DFT results

| crystal | symmetry | system | experiment | theory | remark | result |
|---|---|---|---|---|---|---|
| monoclinic Ti8GeBi2 | C2/m | - | - | r2SCAN | - | average volume of titanium atoms by Bader partitioning 14.8 Å³; average volume of germanium atoms by Bader partitioning 23.6 Å³; average volume of bismuth atoms by Bader partitioning 28.7 Å³ |
| Hf4Fe5Al | P4/mmm | - | - | r2SCAN | - | imaginary part of the interband dielectric function at 3 eV 20; imaginary part of the interband dielectric function at 5 eV 11 |
| tetragonal CuGa5S8 | P-42m | - | - | HSE06 | - | ε∞ 5.69; refractive index 2.38; birefringence Δn 0.029; reflectivity below the band gap 0.167; electronic dipole polarizability 42.0 Å³ per formula unit |
| Sc3Zr3FeBi2 | P-62m | - | - | r2SCAN | - | density of states at the Fermi level with spin-orbit coupling 0.55 per eV per atom |
| Ba3Gd2O7 | I4/mmm | - | - | r2SCAN | has imaginary modes | largest imaginary phonon frequency -106 cm^-1 |
| monoclinic Rb2UBr5F | Cm | - | - | r2SCAN+U | - | formation enthalpy -2.14 eV/atom |
| monoclinic CsInPu2Cl8 | P2/m | - | - | r2SCAN+U | - | modulus of the indium nuclear quadrupole coupling e²Qq/h 77.9 MHz; maximum indium nuclear quadrupole resonance (NQR) frequency 11.9 MHz |
| 1L TiS3 in contact with Sn(101) | - | - | - | r2SCAN+rVV10 | - | ideal work of separation (unrelaxed) 0.436 J m⁻²; interlayer spacing at the contact 3.03 Å; work function Φ of the contact 4.23 eV; vacuum level with the sheet relative to that without it 0.731 eV |
| tetragonal Pt5InTe | P4/mmm | - | - | r2SCAN | - | Vzz at the In nucleus -1.11 ×10²¹ V/m²; EFG asymmetry (In) 0.00; modulus of the indium nuclear quadrupole coupling e²Qq/h 20.7 MHz; maximum indium nuclear quadrupole resonance (NQR) frequency 3.45 MHz; EFG asymmetry (Te) 0.00 |
| monoclinic CuP3O8 | C2/m | - | - | HSE06 | - | ε∞ 2.63; refractive index 1.62; birefringence Δn 0.059; reflectivity below the band gap 0.056; electronic dipole polarizability 12.3 Å³ per formula unit |
| tetragonal InSn3Se4 | P4/mmm | - | - | r2SCAN+rVV10 | - | mean Bader charge on indium atoms 0.86 e; mean Bader charge on tin atoms 0.92 e; mean Bader charge on selenium atoms -0.90 e |
| amorphous Si–Sr–O–N (35.2 at.% Si, 6.2 at.% Sr, 22.2 at.% O and 36.3 at.% N) | - | - | - | r2SCAN | a learned potential made the glass | static relative permittivity 8.659 |
| MnP-type PtGe | Pnma | - | volume = 16.14 Å³/atom (diffraction) | revPBE+D3 | - | cell volume per atom 16.0 Å^3/atom |
| rucklidgeite (PbBi2Te4) | R-3m | at a temperature of 300 K | - | r2SCAN+rVV10 | - | cubic anharmonic force as a percentage of the harmonic force at classical thermal displacements 23; Γ_4ph as a percentage of Γ_total for heat-carrying phonons 10; percentage contribution of tunneling to thermal conductivity 12 |
| tetragonal barium copper sulfur fluoride (BaCuSF) | P4/nmm | - | - | r2SCAN | - | formation enthalpy -2.28 eV/atom |
| tetragonal Ba-122 (BaFe2As2) | I4/mmm | - | - | r2SCAN | - | formation enthalpy -0.68 eV/atom |
| orthorhombic TaFe2Ni2Zn | Imm2 | 1:1 superlattice | - | MACE-MPA-0 (machine-learned potential) | - | formation enthalpy -0.12 eV/atom |
| amorphous Si–Al–La–O (14.8 at.% Si, 13.3 at.% Al, 8.9 at.% La and 63 at.% O) | - | - | - | r2SCAN+rVV10 | a learned potential made the glass | minimum thermal conductivity at 300 K (Cahill-Pohl model) 0.97 W/(m K); high-temperature minimum thermal conductivity (Cahill model) 1.1 W/(m K); longitudinal sound velocity 5.35 km s⁻¹; transverse sound velocity 2.88 km s⁻¹ |
| LaZnAsN | P63mc | - | - | r2SCAN | - | modulus of the zinc nuclear quadrupole coupling e²Qq/h 20.1 MHz; maximum zinc nuclear quadrupole resonance (NQR) frequency 6.02 MHz; Vzz at the As nucleus -15.1 ×10²¹ V/m²; EFG asymmetry (As) 0.00; modulus of the arsenic nuclear quadrupole coupling e²Qq/h 113 MHz; maximum arsenic nuclear quadrupole resonance (NQR) frequency 56.6 MHz |
| orthorhombic CaB2S4 | Cccm | - | - | r2SCAN | - | Ca root mean square displacement (1D RMSD) at 0 K 0.055 Å; B root mean square displacement (1D RMSD) at 0 K 0.058 Å; S root mean square displacement (1D RMSD) at 0 K 0.050 Å |
| monoclinic Mo2(PO4)(P2O7) | C2 | - | - | r2SCAN+U | - | elastic stiffness constant C44 76.2 GPa; elastic stiffness constant C55 47.5 GPa; elastic stiffness constant C66 28.8 GPa; elastic stiffness constant C15 2.2 GPa; elastic stiffness constant C25 -12.3 GPa; elastic stiffness constant C35 -12.0 GPa |
| AgMnTiTe4 | Imma | - | - | HSE06 | doubtful: it includes the strain energy of another functional's geometry | formation enthalpy -0.49 eV/atom |
| monoclinic Hf5TaC4 | C2/m | - | - | r2SCAN | - | imaginary part of the interband dielectric function at 0.5 eV 53; imaginary part of the interband dielectric function at 0.75 eV 48; imaginary part of the interband dielectric function at 1 eV 31; imaginary part of the interband dielectric function at 1.25 eV 22; imaginary part of the interband dielectric function at 1.5 eV 19; imaginary part of the interband dielectric function at 2 eV 16 |
| monoclinic Al5Si | Cm | - | - | r2SCAN | - | average volume of aluminum atoms by Bader partitioning 14.4 Å³; average volume of silicon atoms by Bader partitioning 21.6 Å³ |
| rhombohedral bismuth(III) telluride (Bi2Te3) | R3m | - | - | r2SCAN+rVV10 and r2SCAN | - | electron–LO-phonon coupling constant αe 0.278; electron polaron binding energy 4.1 meV; electron polaron effective mass 0.12 m_e; Fröhlich α (holes) 0.379; binding energy of the hole polaron 5.6 meV; h⁺ polaron eff. mass 0.23 m_e |
| GdAu15Se16 | P2/m | - | - | r2SCAN+rVV10 | - | formation enthalpy -0.20 eV/atom |
| hexagonal Ni6ZnGe | P-6m2 | - | - | r2SCAN | - | plasma frequency ωp 2.54 eV; Fermi velocity vF (rms) 1.98 ×10⁵ m/s; λ × ρ0 16.9 ×10⁻¹⁶ Ω m²; lowest Drude plasma frequency 1.97 eV; ħω_p (max) 3.39 eV; ρ × λ (best axis) 10.1 ×10⁻¹⁶ Ω m² |
| monoclinic LaV3O9 | P21/m | Zr replacing La (Zr_La) | - | r2SCAN with HSE06 band edges | - | (+1/0) defect level above the top of the valence band 2.67 eV; (+1/0) defect level below the bottom of the conduction band 1.53 eV |
| tetragonal calcium squarate (CaC4O4) | I41/amd | - | - | r2SCAN | - | electron–LO-phonon coupling constant αe 6.02; Fröhlich α (holes) 8.14; average LO phonon energy 45 meV |
| cubic AsTe | Fm-3m | +1.2% [001]/[110] shear strain | - | r2SCAN | doubtful: the k-mesh, or the interpolation on it, may be too coarse | ΔE vs. the undeformed cell 0.050 meV per atom; shearing stress 0.085 GPa |
| monoclinic K2Li2MoO4 | C2/m | - | - | HISS | - | maximum spin magnetic moment on a single atom 1.303 μB |
| rhombohedral Pd12Cu6Se | R-3 | - | - | r2SCAN | - | plasma frequency ωp 2.44 eV; Fermi velocity vF (rms) 1.89 ×10⁵ m/s; λ × ρ0 19.1 ×10⁻¹⁶ Ω m²; lowest Drude plasma frequency 2.33 eV; ħω_p (max) 2.64 eV; ρ × λ (best axis) 17.4 ×10⁻¹⁶ Ω m² |